## MnFePtNi9 (space group P4mm)
WC results
remark: doubtful: it includes the strain energy of another functional's geometry
energy of formation: -0.08 eV/atom

## Ta6NbPd (space group Cmmm)
DFT (r2SCAN) results
elastic constant (C11): 286 GPa
elastic constant (C12): 161 GPa
elastic constant (C13): 162 GPa
elastic constant (C22): 268 GPa
elastic constant (C23): 168 GPa
elastic constant (C33): 272 GPa

## Ni7ZnAs2 (space group I4/mmm)
DFT (r2SCAN) results
width of hyperbolic range: 0.00 eV
mean interband ε2 from 800 to 2500 nm: 44

## Y3InN2 (space group P63/mmc), neutral N vacancy (VN), N-rich growth conditions
DFT (r2SCAN) results
defect formation energy: 4.60 eV

## double perovskite NaLa2OsO6
DFT (r2SCAN) results
energy above hull: 0.0 meV/atom
cohesive energy: 6.06 eV/atom
density: 7.24 g/cm³
formation energy with spin-orbit coupling: -2.656 eV/atom

## MnHgCl2 (space group C2/m), ε_biax = +1.6% in the (010) plane
DFT (LDA) results
net moment: 0.00 μB/atom

## CaAl2O4 (space group P21/m)
rigid-ion Morse (force field) results
volume: 10.2 Å³/atom
measured: CaAl2O4 (P21/c): volume 12.73 Å³/atom (diffraction)

## Ba2SmNbO6 (space group Fm-3m)
DFT (r2SCAN) results
energy of formation: -3.33 eV/atom

## Co4Be16Al3 (space group P-43m)
DFT (r2SCAN) results
largest atomic moment: 0.78 μB
magnetisation: 0.00 T
lead of parallel spins over the best other order: -9 meV per magnetic atom

## Ca5Ge2P (space group I4/mcm)
DFT (r2SCAN) results
elastic constant (C11): 103 GPa
elastic constant (C12): 20.3 GPa
elastic constant (C13): 24.8 GPa
elastic constant (C33): 64.5 GPa
elastic constant (C44): 29.9 GPa
elastic constant (C66): 42.2 GPa

## CuZn3InS5 (space group P1), mobile electrons
r2SCAN+SOC results
Seebeck coefficient at 300 K (doping 1e+18 per cm³): -280 μV/K
Seebeck coefficient at 300 K (doping 1e+19 per cm³): -112 μV/K
Seebeck coefficient at 300 K (doping 1e+20 per cm³): -31 μV/K

## C14H14N2O5 (space group P-1)
r2SCAN+rVV10 results
electron mass (at 10° from b): 2.7 m_e
electron mass (at 11° from the normal to the bc plane): 11 m_e

## CaEuNBr (space group R3m)
DFT (r2SCAN) results
net moment: 1.75 μB/atom

## Mg2GeSiN4 (space group Pmn21), Si-site Al (AlSi)
hybrid DFT (HSE06) results
remark: further charges may be stable
transition level above valence band (0/-1): 0.75 eV
transition level below conduction band (0/-1): 3.22 eV

## Cs4Mg3Cl10 (space group I4/mmm)
r2SCAN+rVV10 results
calculated band gap: 5.23 eV

## LaAc5P6 (space group C2/m)
r2SCAN+rVV10 results
mean electron mass: 0.19 m_e

## La4Al2O9 (space group P21/c), La vacancy (VLa), 4e site (0.17, 0.63, 0.57)
r2SCAN with HSE06 band edges results
remark: further charges may be stable
transition level above valence band (+2/+1): 1.20 eV
transition level below conduction band (+2/+1): 4.52 eV
transition level above valence band (+1/0): 1.31 eV
transition level below conduction band (+1/0): 4.41 eV

## MgMnB2O5 (space group P-1)
r2SCAN+U results
quadrupole coupling size (Mn): 19.7 MHz
highest NQR line (Mn): 5.87 MHz

## CuAu-ordered Ga0.5Al0.5N, temperature: 300, grain: 20
DFT (r2SCAN) results
lattice thermal conductivity in its best direction at 300 K by the Boltzmann equation in r2SCAN: 158.45 W/(m K)
mean lattice thermal conductivity with one isotope of each element at 300 K by the Boltzmann equation in r2SCAN: 154.73 W/(m K)
share of the heat-carrying phonons' scattering that is by four-phonon collisions at 300 K by the Boltzmann equation in r2SCAN: 2.1 %
free path beyond which half of the heat is carried at 300 K by the Boltzmann equation in r2SCAN: 326.0 nm
lattice thermal conductivity along a at 300 K by the Boltzmann equation in r2SCAN: 158.45 W/(m K)
lattice thermal conductivity along b at 300 K by the Boltzmann equation in r2SCAN: 158.45 W/(m K)

## LaNi2SnSb (space group P4/nmm)
DFT (r2SCAN) results
mean Bader basin volume (La): 22.1 Å³
mean Bader basin volume (Ni): 15.8 Å³
mean Bader basin volume (Sn): 22.2 Å³
mean Bader basin volume (Sb): 24.6 Å³

## TiIr6Al5 (space group Immm)
DFT (r2SCAN) results
nearest neighbours (Ir–Al): 2.60 Å
nearest neighbours (Ti–Ir): 2.63 Å

## (10-10) Zr3Co2PdAl3 surface (space group P-62m), 6.0 Å thin film
DFT (r2SCAN) results
surface energy: 2.29 J/m2

## C2/m Nb6C5(11-1) on F-43m InP(110)
r2SCAN+rVV10 with HSE06 band edges results
remark: this method failed a lab check: a barrier's change between two metals on one substrate
electron barrier: 0.56 eV
hole barrier: 0.82 eV

## Y2CuPdO6 (space group P21/c)
DFT (r2SCAN) results
effective density of valence states at 300 K: 7.4e+19 per cm³
distance to the next valence band of its spin: 0.00 eV
distance to the valence top of the other spin: 0.58 eV

## Ba2MgSbAs (space group Cmc21), holes
r2SCAN+SOC results
remark: The undoped crystal's own electrons and holes change the coefficient by 10 μV/K or more up to 10¹⁸ per cm³ at 900 K, and the second set's often at heavier doping and lower temperature too. Those values hang on the gap, and on giving electrons and holes the same relaxation time. r2SCAN usually makes a gap too narrow. HSE06 gives these bands a gap of 1.24 eV
Seebeck coefficient at 600 K (doping 1e+18 per cm³): 564 μV/K
Seebeck coefficient at 600 K (doping 1e+19 per cm³): 369 μV/K
Seebeck coefficient at 600 K (doping 1e+20 per cm³): 194 μV/K
Seebeck coefficient at 600 K (doping 1e+21 per cm³): 65 μV/K

## TaN (space group I41md)
DFT (r2SCAN) results
energy above hull: 60 meV/atom
cohesive energy: 7.67 eV/atom
density: 15.02 g/cm³
formation energy with spin-orbit coupling: -1.294 eV/atom
measured: TaN (hexagonal, P-62m): cohesive energy 7.8 eV per atom (atomization enthalpy at 298 K, thermochemical cycle); TaN (phase not stated): density 14.4 g/cm³, formation enthalpy -252.3 kJ/mol (298 K)

## C11H12O6 (space group P-1)
r2SCAN+SOC results
valence spin splitting: 0.00 meV
valence spin splitting coefficient α: 0.00 eV Å
conduction spin splitting: 0.00 meV
conduction spin splitting coefficient α: 0.00 eV Å

## (110) anti-rutile Ti2N surface, 6.9 Å thin film
hybrid DFT (HSE06) results
work function: 3.59 eV

## Nb2CSi (space group Pmm2), at the lattice parameters of W2CSi
hybrid DFT (HSE06) results
calculated band gap: 0.00 eV

## Sr2Rh3Ge5 (space group Ibam)
DFT (r2SCAN) results
reflectance (450 nm): 43 %
reflectance (550 nm): 50 %
reflectance (633 nm): 51 %
reflectance (650 nm): 52 %

## SrTiO3 (space group P4mm), neutral Sr vacancy (VSr), Sr-rich growth conditions
DFT (r2SCAN) results
defect formation energy: 9.31 eV

## SrPt5As2 (space group Immm)
DFT (r2SCAN) results
nearest neighbours (Pt–As): 2.39 Å
nearest neighbours (Sr–As): 3.21 Å